Calculations on Sc6CuSb2 in P-62m with DFT (r2SCAN) yield a convex hull distance ΔE_hull of 22 meV atom⁻¹, a cohesive energy Ec of 4.33 eV per atom, an electronic density of states at the Fermi level N(EF) of 0.67 per eV per atom, a Sommerfeld constant without mass enhancement of 14.22 mJ/(mol K²), a density of 4.76 g/cc and a SOC-corrected formation energy of -0.645 eV per atom.

Calculations on CaMg11Ag in C2/m with DFT (r2SCAN) yield a convex hull distance ΔE_hull of 14 meV atom⁻¹, a cohesive energy Ec of 1.89 eV per atom, an electronic density of states at the Fermi level N(EF) of 0.48 per eV per atom, a Sommerfeld constant without mass enhancement of 14.7 mJ/(mol K²) and a density of 2.27 g/cc.

With DFT (r2SCAN), we obtain for PuAl3 in Pm-3m a convex hull distance ΔE_hull of 19 meV atom⁻¹, a cohesive energy Ec of 3.87 eV per atom, an electronic density of states at the Fermi level N(EF) of 0.80 per eV per atom, a Sommerfeld constant without mass enhancement of 7.56 mJ/(mol K²), a density of 7.00 g/cc and a SOC-corrected formation energy of -0.381 eV per atom. Experiment gives it a density of 6.862 g/cm³ (cubic, form stable above 1483 K, X-ray density). Experiment gives PuAl3 (9-layer polytype, R-3m) a formation enthalpy of -180.7 kJ/mol (solution calorimetry).

Calculations on Tl3Cu2PaS6 in C2/m with r2SCAN+rVV10 yield a convex hull distance ΔE_hull of 55 meV atom⁻¹, a cohesive energy Ec of 4.12 eV per atom, an electronic density of states at the Fermi level N(EF) of 0.07 per eV per atom, a Sommerfeld constant without mass enhancement of 1.9 mJ/(mol K²), a density of 6.81 g/cc and a SOC-corrected formation energy of -0.706 eV per atom.

Calculations on CaAu3In3 in Pmmn with DFT (r2SCAN) yield a convex hull distance ΔE_hull of 9 meV atom⁻¹, a cohesive energy Ec of 3.31 eV per atom, an electronic density of states at the Fermi level N(EF) of 0.32 per eV per atom, a Sommerfeld constant without mass enhancement of 5.25 mJ/(mol K²), a density of 10.12 g/cc and a SOC-corrected formation energy of -0.526 eV per atom.

Calculations on Y8Ag2Ga in C2/m with DFT (r2SCAN) yield a convex hull distance ΔE_hull of 35 meV atom⁻¹, a cohesive energy Ec of 4.01 eV per atom, an electronic density of states at the Fermi level N(EF) of 0.59 per eV per atom, a Sommerfeld constant without mass enhancement of 15.3 mJ/(mol K²) and a density of 5.38 g/cc.

Calculations on Mg2Rh3Zn in Cmmm with DFT (r2SCAN) yield a convex hull distance ΔE_hull of 0.0 meV atom⁻¹, a cohesive energy Ec of 4.00 eV per atom, an electronic density of states at the Fermi level N(EF) of 0.48 per eV per atom, a Sommerfeld constant without mass enhancement of 6.78 mJ/(mol K²) and a density of 8.24 g/cc.

With DFT (r2SCAN), we obtain for Zr2CuAl in P4/mmm a convex hull distance ΔE_hull of 64 meV atom⁻¹, a cohesive energy Ec of 5.03 eV per atom, an electronic density of states at the Fermi level N(EF) of 0.55 per eV per atom, a Sommerfeld constant without mass enhancement of 5.12 mJ/(mol K²) and a density of 6.28 g/cc.

With DFT (r2SCAN), we obtain for Pd15PtZn4 in P4/mmm a convex hull distance ΔE_hull of 34 meV atom⁻¹, a cohesive energy Ec of 3.92 eV per atom, an electronic density of states at the Fermi level N(EF) of 1.20 per eV per atom, a Sommerfeld constant without mass enhancement of 56.8 mJ/(mol K²), a density of 11.67 g/cc and a SOC-corrected formation energy of -0.264 eV per atom.

With DFT (r2SCAN), we obtain for Ca2Zn3Al in Cm a convex hull distance ΔE_hull of 0.0 meV atom⁻¹, a cohesive energy Ec of 2.36 eV per atom, an electronic density of states at the Fermi level N(EF) of 0.38 per eV per atom, a Sommerfeld constant without mass enhancement of 5.40 mJ/(mol K²) and a density of 3.97 g/cc.

With DFT (r2SCAN), we obtain for Mo2GaC in C2/m a convex hull distance ΔE_hull of 88 meV atom⁻¹, a cohesive energy Ec of 5.51 eV per atom, an electronic density of states at the Fermi level N(EF) of 0.52 per eV per atom, a Sommerfeld constant without mass enhancement of 4.88 mJ/(mol K²) and a density of 8.54 g/cc. Experiment gives Mo2GaC (P63/mmc) a density of 8.79 g/cm³ (theoretical density from lattice parameters).

Calculations on Y7AgS5 in Cmcm with DFT (r2SCAN) yield a convex hull distance ΔE_hull of 2 meV atom⁻¹, a cohesive energy Ec of 5.39 eV per atom, an electronic density of states at the Fermi level N(EF) of 0.52 per eV per atom, a Sommerfeld constant without mass enhancement of 16.0 mJ/(mol K²) and a density of 4.97 g/cc.

Calculations on ScZr2In3 in Cmmm with DFT (r2SCAN) yield a convex hull distance ΔE_hull of 13 meV atom⁻¹, a cohesive energy Ec of 4.23 eV per atom, an electronic density of states at the Fermi level N(EF) of 0.52 per eV per atom, a Sommerfeld constant without mass enhancement of 7.38 mJ/(mol K²) and a density of 7.18 g/cc.

Calculations on YZr5 in Cm with DFT (r2SCAN) yield a convex hull distance ΔE_hull of 64 meV atom⁻¹, a cohesive energy Ec of 5.36 eV per atom, an electronic density of states at the Fermi level N(EF) of 0.67 per eV per atom, a Sommerfeld constant without mass enhancement of 9.42 mJ/(mol K²) and a density of 6.12 g/cc.

Calculations on HfTiSbP in P-6m2 with DFT (r2SCAN) yield a convex hull distance ΔE_hull of 5 meV atom⁻¹, a cohesive energy Ec of 5.30 eV per atom, an electronic density of states at the Fermi level N(EF) of 0.29 per eV per atom, a Sommerfeld constant without mass enhancement of 2.68 mJ/(mol K²), a density of 8.16 g/cc and a SOC-corrected formation energy of -1.055 eV per atom.

With DFT (r2SCAN), we obtain for TaVMo2 in P4/mmm a convex hull distance ΔE_hull of 41 meV atom⁻¹, a cohesive energy Ec of 6.11 eV per atom, an electronic density of states at the Fermi level N(EF) of 0.62 per eV per atom, a Sommerfeld constant without mass enhancement of 5.88 mJ/(mol K²), a density of 11.35 g/cc and a SOC-corrected formation energy of -0.136 eV per atom.